First-principles data

Fr2WF6 [I4/mmm] / r²SCAN+U / ΔHf: -2.94 eV atom⁻¹
Pd₅Pt₂ [C2/m] / r²SCAN+rVV10 / ΔHf: -0.02 eV atom⁻¹
CaYNO [P4/mmm] / TM / ΔHf: -2.40 eV atom⁻¹
NaLiIn₂Se₄ [I4̄] / SCAN (remark: doubtful: it includes the strain energy of another functional's geometry) / ΔHf: -0.97 eV atom⁻¹
cubic ScF₃ / vdW-DF2 / ΔHf: -4.26 eV atom⁻¹; vs experiment: formation enthalpy = -1658 kJ/mol (298 K)
La₂C [Fd3̄m] / r2SCAN / ΔHf: -0.17 eV atom⁻¹
MgCd₈Zn₂₃Te₃₂ [P4̄2m] / r²SCAN+rVV10 / ΔHf: -0.53 eV atom⁻¹
MgAg₃Zn₈ [P3m1] / r2SCAN / ΔHf: -0.07 eV atom⁻¹
Ca₂PdH₄ [I4/mmm] / PBEsol / ΔHf: -0.60 eV atom⁻¹
Ni6Ge2P [P-62m] / r2SCAN / ΔHf: -0.38 eV atom⁻¹
SrZn₂As₂ [P3̄m1] / SG4 / ΔHf: -0.62 eV atom⁻¹
CuAl₂AsS₂ [I4̄m2] / PET-OMAD-S (machine-learned potential) / ΔHf: -0.67 eV atom⁻¹
Sr₂Zn₃Ga₄Pb [P4̄m2] / WC (remark: doubtful: it includes the strain energy of another functional's geometry) / ΔHf: -0.33 eV atom⁻¹
Ca₂LaNbO₆ [I4/m] / LDA (remark: doubtful: it includes the strain energy of another functional's geometry) / ΔHf: -3.24 eV atom⁻¹
YIrGe [Pnma] / r2SCAN / ΔHf: -1.02 eV atom⁻¹
TlSr₄Hf₁₂TaO₃₂ [R3̄] / HSE06 / ΔHf: -3.36 eV atom⁻¹
ordered PdIn₀.₅Al₀.₅ [P2₁] / r2SCAN / ΔHf: -0.69 eV atom⁻¹
Na₂MgGa₃F₁₂ [P1̄] / r2SCAN / ΔHf: -2.92 eV atom⁻¹
ScZn₃InO₆ [R3m] / r²SCAN-L (remark: doubtful: it includes the strain energy of another functional's geometry) / ΔHf: -2.06 eV atom⁻¹
Ba5Cu [Cm] / r2SCAN / ΔHf: 0.04 eV atom⁻¹
La8As5P [I-4] / r²SCAN+rVV10 / ΔHf: -1.55 eV atom⁻¹
CsLiTe [P4/nmm] / LDA / ΔHf: -1.12 eV atom⁻¹
Ge₃Si₄ [R3̄m] / vdW-DF-cx (remark: doubtful: it includes the strain energy of another functional's geometry) / ΔHf: 0.33 eV atom⁻¹
PbSnS₂ [Amm2] / LDA (remark: doubtful: it includes the strain energy of another functional's geometry) / ΔHf: -0.56 eV atom⁻¹
β-NaBH₄ [P4₂/nmc] / r²SCAN+rVV10 / ΔHf: -0.39 eV atom⁻¹; vs experiment: NaBH4 (Fm-3m): formation enthalpy = -189 kJ/mol (298.15 K, quoted from the HSC 5.1 thermochemical database)
BaAl₂HfO₆ [R3̄] / MACE-MPA-0+D3(BJ) (machine-learned potential) / ΔHf: -3.29 eV atom⁻¹
WNi [Cmcm] / PET-OMat-S (machine-learned potential) / ΔHf: 0.02 eV atom⁻¹
ordered W₀.₅Mo₀.₅O₃ [R3̄] / r²SCAN+U / ΔHf: -1.98 eV atom⁻¹
NaCd₂ScF₈ [Cmmm] / r2SCAN / ΔHf: -3.14 eV atom⁻¹
La2Ni4CuB4 [C2/m] / r2SCAN / ΔHf: -0.46 eV atom⁻¹
Zr₅Co₂Bi [I4/mcm] / r2SCAN / ΔHf: -0.25 eV atom⁻¹
TaRu₂Zn [P4/mmm] / r2SCAN / ΔHf: -0.35 eV atom⁻¹